Simulation summary

r²SCAN predicts that Y2Rh3Si2 [Pbam] has a calculated density of 7.42 g/cm3, an E$_{hull}$ (compound itself excluded from the hull) of 88 meV/atom, a cohesive energy of the solid of 5.87 eV/atom and a density of states at the Fermi level of 0.61 per eV per atom.
Experiment gives In2O3 (R-3c) a density of 7.3115 g/cm³ (α, corundum) and a = 5.49, c = 14.52 Å (corundum type). PBE gives corundum-type indium oxide a calculated density of 7.008 g/cm3, a nearest-neighbor distance averaged over all atoms of 2.151 angstrom, a lattice parameter a of 5.564 angstrom, a lattice parameter c of 14.72 angstrom and a ⟨d⟩ from the In site to its 6 NNs of 2.217 angstrom.
r²SCAN gives tetragonal LiCr$_{2}$F$_{6}$ [P4$_{2}$/mnm] a calculated density of 3.69 g/cm3, an E$_{hull}$ (compound itself excluded from the hull) of 24 meV/atom and a cohesive energy of the solid of 4.53 eV/atom.
r2SCAN+D4 predicts that rhombohedral P$_{8}$S$_{19}$ [R3] has a calculated density of 1.71 g/cm3 and an E$_{hull}$ (compound itself excluded from the hull) of 184 meV/atom.
When LuRh3B (Pm-3m) is measured, a = 4.126 Å (powder). PBEsol gives perovskite-type LuRh$_{3}$B a calculated density of 11.72 g/cm3, a nearest-neighbor distance averaged over all atoms of 2.232 angstrom, a lattice parameter a of 4.123 angstrom and a ⟨d⟩ from the Lu site to its 12 NNs of 2.915 angstrom.
Experimentally, PO2 (phase not stated) has a density of 2.5 g/cm³. PBE predicts that PO2 [C2] has a calculated density of 1.68 g/cm3, an E$_{hull}$ (compound itself excluded from the hull) of 35 meV/atom and a cohesive energy of the solid of 5.01 eV/atom.
In the lab, HfS2 (P-3m1) shows a density of 6.03 g/cm³ (hexagonal, theoretical density). PBE predicts that trigonal hafnium disulfide [P-3m1] has a calculated density of 5.09 g/cm3, an E$_{hull}$ (compound itself excluded from the hull) of -85 meV/atom and a cohesive energy of the solid of 5.75 eV/atom.
r²SCAN gives SnMoO5 [P-1] a calculated density of 5.89 g/cm3, an E$_{hull}$ (compound itself excluded from the hull) of 60 meV/atom and a cohesive energy of the solid of 5.22 eV/atom.
r2SCAN+D4 gives IrBi4TeI [C2/m] a calculated density of 8.87 g/cm3 and an E$_{hull}$ (compound itself excluded from the hull) of 68 meV/atom.
r²SCAN predicts that tetragonal LuY$_{2}$H$_{6}$ [P4/nmm] has a calculated density of 5.88 g/cm3, an E$_{hull}$ (compound itself excluded from the hull) of 4 meV/atom, a cohesive energy of the solid of 3.74 eV/atom and a density of states at the Fermi level of 0.21 per eV per atom.
r2SCAN+rVV10 predicts that Rb2ReI2Cl4 [I4/m] has a calculated density of 4.37 g/cm3, an E$_{hull}$ (compound itself excluded from the hull) of 23 meV/atom and a cohesive energy of the solid of 3.35 eV/atom.
When LiAlSiO4 (low eucryptite) is measured, the density is 2.63 g/cm³. r²SCAN gives tetragonal LiAlSiO$_{4}$ [I-4] a calculated density of 2.60 g/cm3, an E$_{hull}$ (compound itself excluded from the hull) of 49 meV/atom and a cohesive energy of the solid of 6.02 eV/atom.
r²SCAN gives hexagonal Li$_{2}$Pd [P6/mmm] a calculated density of 4.82 g/cm3, an E$_{hull}$ (compound itself excluded from the hull) of -30 meV/atom, a cohesive energy of the solid of 2.76 eV/atom and a density of states at the Fermi level of 0.23 per eV per atom.
Experiment gives CaSO4 (Cmcm) a cohesive energy of 2887.8 kJ/mol (298 K, standard enthalpy of atomisation). Experiment gives CaSO4 (anhydrite, Cmcm) a density of 2.9 g/cm³ (given as specific gravity). r²SCAN predicts that tetragonal calcium sulfate [I-4] has a calculated density of 1.54 g/cm3 and a cohesive energy of the solid of 4.95 eV/atom.
r2SCAN+rVV10 gives hexagonal La$_{2}$Rh$_{2}$Br [P6$_{3}$/mmc] a calculated density of 7.05 g/cm3, an E$_{hull}$ (compound itself excluded from the hull) of 56 meV/atom, a cohesive energy of the solid of 5.44 eV/atom and a density of states at the Fermi level of 0.59 per eV per atom.
r2SCAN+rVV10 gives Tl2HfCl2F4 [I4/mmm] a calculated density of 6.54 g/cm3, an E$_{hull}$ (compound itself excluded from the hull) of 132 meV/atom and a cohesive energy of the solid of 4.65 eV/atom.